Simulation summary

Crystal  Symmetry  System  Theory  Remark  Result  experimental value
CK3O7PSn  P2_1/m, no. 11  -  r2SCAN  -  n(C 2p) per atom summed over filled states 1.4; barycentre of the filled part of the C 2p band referenced to the valence band edge Ev -6.69 eV; n(P 3p) per atom summed over filled states 1.1; barycentre of the filled part of the P 3p band referenced to the valence band edge Ev -5.43 eV; n(O 2p) per atom summed over filled states 4.9; barycentre of the filled part of the O 2p band referenced to the valence band edge Ev -3.51 eV  -
TmP  Fm-3m  -  r2SCAN  -  N(EF) 0.078 per eV per atom  -
La2Se3  Pnma  at 300 K  r2SCAN+rVV10  -  median mean free path (MFP) of heat-conducting phonons 15 nm; median velocity of the phonons responsible for heat conduction 1.9 km s⁻¹; median phonon lifetime (heat-carrying modes) 8.0 ps  -
NbSn3Ti12  Pmmm, no. 47  -  r2SCAN  -  Vzz at the Nb nucleus 6.68 ×10²¹ V/m²; quadrupole asymmetry parameter for niobium 0.43; Nb quadrupolar coupling magnitude 51.7 MHz; highest ν_NQR(Nb) 8.49 MHz  -
Ag2Ca3P4Sn2  P-3m1, no. 164  -  HSE06  doubtful: it includes the strain energy of another functional's geometry  heat of formation -0.62 eV atom⁻¹  -
AsRuTe  P2_1/c, no. 14  -  r2SCAN  -  average volume per atom 19.9 A^3/atom  -
Pb7GaZr8O24  P1  -  B3LYP  -  average volume per atom 14.9 A^3/atom  -
AgNbPd  I4mm, no. 107  -  r2SCAN  -  calculated electronic band gap 0.00 eV  -
beta-Sn  I41/amd  +0.5% uniaxial strain along [001]  PBEsol  -  average volume per atom 26.9 A^3/atom  unstrained Sn (I41/amd): volume = 27.06 Å³/atom (298 K, diffraction)
C10H12IN3O  P-1, no. 2  -  r2SCAN+rVV10 shifted to the HSE06 gap  -  optical absorption edge at 1 μm⁻¹ (direct transitions only) 3.44 eV; calculated absorption edge offset above Eg 0.10 eV; optical absorption edge at 10 μm⁻¹ (direct transitions only) 3.87 eV; α_direct at λ = 589 nm 0.00 per μm; theoretical maximum power conversion efficiency of a 0.5 μm thick solar cell from direct absorption 1.6 %  -
TiAl/3C-SiC (001) contact  -  -  r2SCAN with HSE06 band edges  this method failed its lab check  n-type barrier height 0.44 eV; p-type barrier height 1.78 eV  -
AsCr5Rh6  Immm, no. 71  -  r2SCAN  -  C11 275 GPa; C12 168 GPa; C13 124 GPa; C22 287 GPa; C23 161 GPa; C33 290 GPa  -
Al2MoRu3  P4/mmm, no. 123  lattice fixed to that of MoRu3Si2  PBEsol  -  density of electronic states g(E) within roughly 0.2 eV on either side of the Fermi level 0.668 states/eV per atom  -
Fe2Pt9V  P4/mmm, no. 123  -  r2SCAN  -  net magnetic moment μ 0.00 μ_B/atom  -
Pd2Si (10-10) (P-62m)/GaS (0001) (P6_3/mmc)  -  -  r2SCAN+rVV10 with HSE06 band edges  this method failed a lab check: a barrier's change between two metals on one substrate  n-type barrier height 0.35 eV; p-type barrier height 1.93 eV  -
Cl6Cs3Cu2Na  P-3m1, no. 164  -  HSE06  -  calculated minimum direct band gap 3.65 eV; calculated energy gap including spin-orbit interaction 3.58 eV  -
Bi5Ga3  P2_1/m, no. 11  -  r2SCAN+rVV10  -  ρ 8.96 g/cm³; energy above the lowest-energy combination of other phases 23 meV atom⁻¹; cohesive energy (E_coh) 2.71 eV atom⁻¹; density of states at the Fermi energy 0.24 per eV per atom  -
Ba2MnS5Y  Cmc2_1, no. 36  -  r2SCAN  With all its spins parallel, the crystal lies 25 meV per spin above this order in r2SCAN+rVV10, which is far less than in the model. So its spins don't follow the model, and none of these values can be relied on  average manganese spin moment with its induced spin polarisation included 3.84 μ_B  -
a-Sb47Te53  -  -  r2SCAN  a learned potential made the glass  total dielectric constant (electronic + ionic) 39.695  -
Ca2GaInSe5  Cmc2_1, no. 36  -  r2SCAN + SOC  -  magnitude of the valence-band spin splitting 0.00 meV; spin-splitting parameter α of the valence band 0.10 eV Å; conduction-band spin splitting 0.00 meV; SOC-induced spin-splitting parameter α (conduction band) 0.20 eV Å  -
ferric antimonate  I4_1md, no. 109  -  HSE03  -  calculated electronic band gap 2.60 eV  -
SrBe2As2  Pnma  -  HSE06  -  calculated minimum direct band gap 0.94 eV; calculated energy gap including spin-orbit interaction 0.88 eV  -
Pb3ZnZr5  P6_3/mcm, no. 193  -  r2SCAN  -  modulus of rigidity (G) 69 GPa; Young's modulus E 170 GPa  -
KO6Se2Tl3  C2/m, no. 12  -  r2SCAN  -  splitting of the top two valence bands 0.37 eV  -
AsPtSe4  C2/m, no. 12  -  r2SCAN+rVV10  -  n(Pt 5d) per atom summed over filled states 8.4; occupied Pt 5d band center relative to the Fermi level -4.48 eV; n(As 4s) per atom summed over filled states 1.8; occupied As 4s band center relative to the Fermi level -11.15 eV; n(As 4p) per atom summed over filled states 2.8; n(Se 4p) per atom summed over filled states 4.3  -
Nb3Si4Zr2  P2_1/c, no. 14  -  r2SCAN  -  heat of formation -0.92 eV atom⁻¹  -
CoRh3Sc4  Pmmm, no. 47  -  r2SCAN + SOC  -  magnetocrystalline anisotropy coefficient 0.14 MJ/m³; magneto-crystalline anisotropy energy E_MCA 0.11 meV per magnetic atom  -
AgF6PdZn  C2/c, no. 15  -  r2SCAN  -  C11 89.5 GPa; C12 56.8 GPa; C13 38.4 GPa; C22 109 GPa; C23 45.7 GPa; C33 45.7 GPa  -
KScGe2O6  C2/c  -  G0W0 from r2SCAN (with r2SCAN's spin-orbit coupling added)  -  calculated min. direct gap (G0W0, incl. SOC) 6.65 eV; calculated minimum direct gap minus fundamental gap from G0W0 with spin-orbit coupling 0.06 eV  -
ScZr2Cu4Si4  Immm  -  r2SCAN  -  optical reflectivity R at 450 nm 51 %; optical reflectivity R at 550 nm 50 %; optical reflectivity R at 633 nm 51 %; optical reflectivity R at 650 nm 51 %  -
a-Ta0.59Sc0.23Ti0.13La0.05O2.155  -  -  r2SCAN+rVV10  a learned potential made the glass  harmonic heat capacity at 500 K 0.422 J/g·K; harmonic heat capacity at 600 K 0.437 J/g·K  -
Al5Ba5Sn  P-6m2, no. 187  -  r2SCAN  -  Ba 5d partial density of states at the Fermi level per eV per Ba atom 0.28; Al 3p partial density of states at the Fermi level per eV per Al atom 0.31; Sn 5s partial density of states at the Fermi level per eV per Sn atom 0.003; Sn 5p partial density of states at the Fermi level per eV per Sn atom 0.30  -